CsTe4 in P21/c
functional: r2SCAN+rVV10
hydrostatic pressure coefficient of the energy gap: -108 meV/GPa
calculated bandgap volume deformation potential α_V: 1.90 eV
calculated volume deformation potential of the minimum direct band gap: 1.90 eV
inverse volume compressibility: 17.6 GPa

Mn2Na2Se6U in C2/m
functional: r2SCAN+rVV10
size of the Mn NMR quadrupolar coupling C_Q: 7.73 MHz
max. NQR freq. (Mn): 2.30 MHz

Ba2InSe5Y in Cmc21
functional: HSE06
calculated energy band gap: 2.04 eV
measured: band gap 2.31 eV (powder, diffuse reflectance)

AlCuLa2 in P21/m
functional: r2SCAN
imaginary part of the dielectric constant due to interband transitions at 0.5 eV: 50
imaginary part of the dielectric constant due to interband transitions at 0.75 eV: 34
imaginary part of the dielectric constant due to interband transitions at 1 eV: 33
imaginary part of the dielectric constant due to interband transitions at 1.25 eV: 35
imaginary part of the dielectric constant due to interband transitions at 1.5 eV: 32
imaginary part of the dielectric constant due to interband transitions at 2 eV: 22